Simulation summary

At the r2SCAN level, the Cu2FeSnS4(111) surface (P-42m, no. 111) (terminated by Cu2FeSn over S) shows a vacuum work function of 4.31 eV.

According to r2SCAN+rVV10, the ScPd3(100)/NaLuS2(10-14) interface (remark: this method failed a lab check: work of separation) has a work per unit area to separate the interface into two free surfaces of 1.51 J m⁻².

According to r2SCAN, La2In5Sn (Pbam, no. 55) has a 5d-projected electron count per La site in the occupied bands of 2.5, an EF-referenced center of mass of the occupied La 5d partial DOS of -2.22 eV, a 4f-projected electron count per La site in the occupied bands of 0.1, an EF-referenced center of mass of the occupied La 4f partial DOS of -1.16 eV, a 5s-projected electron count per In site in the occupied bands of 1.2 and an EF-referenced center of mass of the occupied In 5s partial DOS of -5.14 eV.

According to r2SCAN+U, Sr5Mn5O13 (P4/m) has a volume of 12.3 Å³ per atom. In experiments on it, the volume is 12.29 Å³/atom (293 K, diffraction).

At the PBEsol level, MgBeGe2P3Sb (P1, no. 1) (remark: doubtful) shows a mean clamped-ion dielectric constant of 13.15 and a long-wavelength refractive index n∞ averaged over polarisation directions of 3.626.

According to r2SCAN, ordered Mg0.75Hg0.25S (Pmn21, no. 31) has a temperature coefficient of the valence band edge at 300 K (fixed lattice) of 0.40 meV/K, a ZPR_v at fixed lattice constants of 108 meV and a VBM renormalization at 300 K without thermal expansion of 189 meV.

According to r2SCAN+U, Sr2CrSbO6 (C2/m, no. 12) has a B0 of 171 GPa.

At the r2SCAN+SOC level, SrCd2Bi2 (P-3m1, no. 164) shows a formation energy per atom of -0.48 eV/atom.

According to r2SCAN, ordered Cs0.25Na0.75PaO3 (Im-3, no. 204) has a Cs-site Vzz of 0.00 ×10²¹ V/m², a Na-site Vzz of 1.77 ×10²¹ V/m², a quadrupole asymmetry parameter for sodium of 0.13, a magnitude of the Na quadrupole coupling constant of 4.46 MHz, a frequency of the uppermost Na NQR line of 2.24 MHz and a Pa-site Vzz of 18.7 ×10²¹ V/m².

At the r2SCAN level, Ca2MgS3 (P-3m1, no. 164) shows a 11 component of the elastic stiffness tensor in Voigt notation of 120 GPa, a 12 component of the elastic stiffness tensor in Voigt notation of 39.1 GPa, a 13 component of the elastic stiffness tensor in Voigt notation of 39.0 GPa, a 33 component of the elastic stiffness tensor in Voigt notation of 124 GPa, a 44 component of the elastic stiffness tensor in Voigt notation of 47.7 GPa and a 14 component of the elastic stiffness tensor in Voigt notation of 2.3 GPa.

According to r2SCAN+rVV10, C2H2Cl2N2PbS2 (P212121, no. 19) has an electron effective mass of 5.80 m₀.

At the r2SCAN level, AgInSn (C2/m) (+2% uniaxial strain along [001]) shows a calculated energy band gap of 0.00 eV.

According to r2SCAN, TiSiC2 (P3m1) (-1% uniaxial strain along [0001]) has a volume of 11.6 Å³ per atom.

At the r2SCAN+D3 level, Ba9SrTi10O30 (P4) shows a formation energy per atom of -3.46 eV/atom.

At the r2SCAN level, Sr 3d in SrCa2Rh (Cmcm, no. 63) (reference: strontium, in space group 225) shows a binding energy EB (EF = 0) of 133.18 eV, a BE shift of -1.02 eV, an initial-state CLS of -1.06 eV and a final-state part of the XPS binding energy shift of 0.04 eV.

According to PBEsol+DMFT, MnNi2 (P21/m, no. 11) (+3% [100] uniaxial strain) has a largest screened d-shell local moment in the paramagnetic phase of 3.166 μ_B and a largest instantaneous d-electron local moment of 3.417 μ_B.